{"formula": "rhombohedral MgCd2WO6", "sg": "#146", "xc": "r2SCANh", "heat of formation [eV/atom]": -2.03}
{"formula": "triclinic AuTcF7", "sg": "#2", "xc": "r2SCAN+rVV10", "maximum local moment m_max [μB]": 1.01, "magnetization [T]": 0.00}
{"formula": "Cr2OCl2", "sg": "C2/c", "xc": "r2SCAN+U", "density ρ [g/cm³]": 3.33, "energy above the convex hull of competing phases [meV atom⁻¹]": 74}
{"formula": "carbon in a 250 nm film of Ga18In18N36 with a doping density of 1×10^17 cm^-3", "xc": "VASP (HSE06 on PBE+U geometries)", "trap energy ET − EV [eV]": 0.8991, "common logarithm of the Shockley–Read–Hall recombination lifetime [s]": -8.89, "solar energy conversion efficiency [%]": 9.72}
{"formula": "HO–Si–O–Si–H dimers", "xc": "VASP (PBE, half hole)", "O 1s CLS [eV]": 0.32, "Si 2p CLS (left atom) [eV]": 1.76, "Si 2p binding energy shift of the right atom [eV]": 1.18}
{"formula": "tetragonal AcBiTe", "sg": "#129", "xc": "optB86b-vdW", "density ρ [g/cm³]": 8.96, "energy above the convex hull of competing phases [meV atom⁻¹]": -80, "DOS at the Fermi level [per eV per atom]": 0.19}
{"formula": "rock-salt CdTe", "sg": "Fm-3m", "xc": "WC", "mean density of states in a window of roughly ±0.2 eV centred on EF [states/eV per atom]": 0.436, "Fermi velocity averaged over the Fermi surface [10⁵ m/s]": 5.898}
{"formula": "WMo3S5Se3", "sg": "Pm", "case": "+3% uniaxial strain along [010], other dimensions held", "xc": "PBE+rVV10L", "calculated lowest direct band-gap energy E_dir [eV]": 1.329}
{"formula": "cubic Rb3I", "sg": "#221", "xc": "HSE06", "calculated bandgap [eV]": 0.00}
{"formula": "stibioclaudetite (SbAsO3)", "sg": "#14", "xc": "r2SCAN+rVV10", "heat of formation [eV/atom]": -1.39}
{"formula": "rhombohedral Sb2TeSe2", "sg": "#166", "xc": "r2SCAN+D4", "density ρ [g/cm³]": 6.02, "energy above the convex hull of competing phases [meV atom⁻¹]": 48}
{"formula": "ZnHfN2", "sg": "P63mc", "xc": "r2SCAN+rVV10", "density ρ [g/cm³]": 9.43, "energy above the convex hull of competing phases [meV atom⁻¹]": -62, "cohesive energy per atom [eV/atom]": 5.72}
{"formula": "trigonal LiHfCuP2", "sg": "#156", "xc": "r2SCAN", "density ρ [g/cm³]": 6.63, "energy above the convex hull of competing phases [meV atom⁻¹]": -3, "cohesive energy per atom [eV/atom]": 4.61, "DOS at the Fermi level [per eV per atom]": 0.08}
{"formula": "rhombohedral CdCoTc2O6", "sg": "#148", "xc": "r2SCAN+U", "heat of formation [eV/atom]": -1.56}
{"formula": "KLaO2", "sg": "R-3m", "xc": "PET-OMAD-S (machine-learned potential)", "bulk modulus K [GPa]": 98}
{"formula": "GdOs4B4", "sg": "P42/n", "xc": "r2SCAN", "atomic volume [Å3/atom]": 12.6}
{"formula": "cubic LiTiPtGa", "sg": "#216", "xc": "r2SCAN", "density ρ [g/cm³]": 9.18, "energy above the convex hull of competing phases [meV atom⁻¹]": 184, "cohesive energy per atom [eV/atom]": 4.38, "DOS at the Fermi level [per eV per atom]": 0.56}
{"formula": "rhombohedral Zn5S3SeTe", "sg": "#160", "xc": "LDA", "wavenumber of the lowest-lying optical phonon at the Brillouin zone centre (negative if imaginary) [cm⁻¹]": 35.07}
{"formula": "zinc-blende ZnS", "case": "under an applied pressure of 7.5 GPa", "xc": "PBEsol", "remark": "without LO-TO splitting", "ω_max(Γ) [cm⁻¹]": 318, "observed": "ZnS (F-43m) at ambient pressure: highest zone-centre phonon = 277 cm⁻¹ (Raman scattering at room temperature)"}
{"formula": "Zr5GaAl3", "sg": "P63/mcm", "xc": "r2SCAN", "magnetic moment [μB/atom]": 0.00}
{"formula": "monoclinic IrAsP", "sg": "#14", "case": "gap: HSE06, wavelength: 589, thickness: 500", "xc": "an independent-particle absorption spectrum (r2SCAN, shifted to HSE06's gap)", "calculated energy of the absorption threshold above the fundamental gap [eV]": 0.50, "polarization anisotropy of the absorption onset [eV]": 0.20, "abs. coeff. (589 nm) [per μm]": 7.05, "maximum theoretical power conversion efficiency (PCE) of a solar absorber layer 500 nm thick [%]": 17.6, "real refractive index (589 nm)": 4.86, "birefringence at 589 nm": 0.614}
{"formula": "tetragonal PtAlCu2", "sg": "#119", "xc": "PBE", "calculated bandgap [eV]": 0.00}
{"formula": "tetragonal PtCd4", "sg": "#87", "xc": "r2SCAN", "density ρ [g/cm³]": 11.30, "cohesive energy per atom [eV/atom]": 2.18, "DOS at the Fermi level [per eV per atom]": 0.25}
{"formula": "trigonal LiLaCdAs2", "sg": "#156", "xc": "HSE06", "calculated bandgap [eV]": 0.72}